| Formula | Space group | Case | Theory | Remark | Result | lab value |
|---|---|---|---|---|---|---|
| ordered PbGe0.25Sn0.75 | No. 215 | - | rev-vdW-DF2 | - | heat of formation 0.19 eV atom⁻¹ | - |
| BiSbTe3 | R3m | - | r2SCAN+rVV10 | - | volume 34.0 A^3/atom | - |
| Eu3In2O7 | No. 36 | - | DFT (r2SCAN) | - | average Bader charge of Eu 1.93 e; average Bader charge of In 1.92 e; average Bader charge of O -1.38 e | - |
| Ba2Cu4AlSi | No. 164 | - | DFT (r2SCAN) | - | volume 22.1 A^3/atom | - |
| O3-NaCrO2 | R-3m | - | r2SCAN + spin-orbit coupling | - | orbital moment μL of Cr for spins parallel to [0.50 1 −0.01] -0.022 μ_B | - |
| Ti2S | Pnma | - | DFT (r2SCAN) | - | hyperbolic bandwidth 0.00 eV; absorptive part ε2 of the interband dielectric function averaged from 800 to 2500 nm 46 | - |
| ZrTi2Ni9 | No. 166 | - | DFT (r2SCAN) | - | coefficient of thermal expansion (CTE) in the a direction at 300 K 9.3 10⁻⁶/K; αb (300 K) 9.3 10⁻⁶/K; lattice thermal expansion coefficient (1/c)(dc/dT) at 300 K 11.3 10⁻⁶/K | - |
| V3O5 | P-1 | - | r2SCAN+U | - | heat of formation -2.52 eV atom⁻¹ | V3O5 (P2/c): formation enthalpy -1979 kJ/mol, or -2.564 eV/atom (powder, 298.15 K, combustion calorimetry) |
| KPdScCl6 | No. 149 | - | r2SCAN+rVV10 | - | hole effective mass in the ab plane 9.9 m₀ | - |
| Hf8Sn (100) surface | No. 139 | d_slab = 9.5 Å | DFT (PBEsol) | - | work function 3.63 eV | - |
| C2H6AlBr3Te | No. 57 | - | r2SCAN+rVV10 | - | lattice vibrational free energy at 50 K 164 meV atom⁻¹; lattice vibrational free energy at 100 K 160 meV atom⁻¹; lattice vibrational free energy at 200 K 145 meV atom⁻¹; lattice vibrational free energy at 298 K 124 meV atom⁻¹; lattice vibrational free energy at 600 K 31 meV atom⁻¹; lattice vibrational free energy at 1000 K -134 meV atom⁻¹ | - |
| Sc2Si | No. 140 | - | DFT (r2SCAN) | - | total magnetic moment per atom 0.60 μB per atom | - |
| FeRh4Zn2Si | No. 123 | - | DFT (r2SCAN) | - | total magnetic moment per atom 0.57 μB per atom | - |
| La2ZrO5 | No. 62 | - | DFT (r2SCAN) | - | O 2p electron count per atom (filled states) 4.8; mean energy of the filled oxygen 2p states measured from the valence band edge -1.51 eV | - |
| GaN | - | fluorine–iron defect pair (F_i–Fe_Ga) | DFT (r2SCAN) | Fe_Ga–F_i(+1) can rearrange into a lower defect; Fe_Ga–F_i can rearrange into a lower defect; F_i can rearrange into a lower defect | complex binding energy ((Fe_Ga–F_i)• formed from Fe_Ga× + F_i•, energy cost of separating the pair) 0.89 eV | - |
| NaI3O8 | No. 81 | chlorine substituting for oxygen (Cl_O), Wyck. 4h, x/a = 0.27, y/b = 0.43, z/c = 0.79, μi fixed by equilibrium with the decomposition phases | r2SCAN with HSE06 band edges | - | formation energy in the +1 charge state with the Fermi level at the valence band maximum -0.36 eV; formation energy in the 0 charge state with the Fermi level at the valence band maximum 2.52 eV; formation energy in the -1 charge state with the Fermi level at the valence band maximum 5.01 eV | - |
| Ca3SiF2 | Cmcm | - | hybrid DFT (HSE06) | - | lowest Γ-point phonon frequency excluding acoustic modes (imaginary reported as negative) 66.72 cm⁻¹ | - |
| Pd15Sn4Sb | No. 123 | - | DFT (r2SCAN) | - | N(EF) 0.17 per eV per atom | - |
| ZnGeSe2 | P3m1 | holes | HSE06 + spin-orbit coupling | - | maximum power factor divided by relaxation time at 300 K 11 ×10¹⁰ W/(m K² s); maximum power factor divided by relaxation time at 600 K 32 ×10¹⁰ W/(m K² s); maximum power factor divided by relaxation time at 900 K 56 ×10¹⁰ W/(m K² s) | - |
| LiBa4CuC2O10 | No. 121 | - | hybrid DFT (HSE06) | - | volume 14.1 A^3/atom | - |
| A15 V3Sn | Pm-3n | Ti substituting for Sn, 12.5% Ti | vdW-DF3-opt2 | - | mean density of states in a window of roughly ±0.4 eV centred on EF 1.300 states/eV per atom | - |
| double perovskite Ba2CaTeO6 | - | vacant calcium site (Va_Ca) | r2SCAN with HSE06 band edges | - | (2-/1-) level relative to the valence band maximum 1.18 eV; (2-/1-) level's depth below the conduction band minimum 4.05 eV | - |
| FePSe | No. 14 | - | DFT (r2SCAN) | - | ΔE to next CB 0.60 eV | - |
| TiRu3O6 | No. 191 | - | r2SCAN+U | - | heat of formation -1.47 eV atom⁻¹ | - |
| Cs2Ag2PaSe4 | C2/m | - | r2SCAN+rVV10 shifted to the HSE06 gap | - | zero-frequency electronic refractive index 2.31; optical permittivity ε_opt 5.35; n at 589 nm 2.43; birefringence in the long-wavelength limit 0.145; birefringence at 589 nm 0.173; absorption threshold for vertical transitions at α = 1 μm⁻¹ 2.40 eV | - |
| Ca3Fe3N5 | No. 2 | - | DFT (r2SCAN) | - | total magnetic moment per atom 0.00 μB per atom | - |
| Sr2SnS5 | No. 18 | - | DFT (r2SCAN) | - | average atomic basin volume of strontium from Bader analysis 18.3 Å^3; average atomic basin volume of tin from Bader analysis 16.9 Å^3; average atomic basin volume of sulfur from Bader analysis 28.0 Å^3 | - |
| Mg8AuSn2 | No. 71 | - | DFT (r2SCAN) | - | reflectance at 450 nm 75 %; reflectance at 550 nm 74 %; reflectance at 633 nm 72 %; reflectance at 650 nm 71 % | - |
| ZrCuGe | No. 139 | - | DFT (r2SCAN) | - | bulk modulus 141 GPa | - |
| SrRh2Si2 | I4/mmm | - | DFT (PBEsol) | - | volume 17.4 A^3/atom | - |
| RaAsS3 | No. 14 | - | r2SCAN+rVV10 | - | average Bader charge of Ra 1.58 e; average Bader charge of As 0.92 e; average Bader charge of S -0.83 e | - |
| Ti2FeB2 | No. 65 | - | DFT (r2SCAN) | - | elastic stiffness constant C11 466 GPa; elastic stiffness constant C12 35.8 GPa; elastic stiffness constant C13 72.7 GPa; elastic stiffness constant C22 451 GPa; elastic stiffness constant C23 74.4 GPa; elastic stiffness constant C33 349 GPa | - |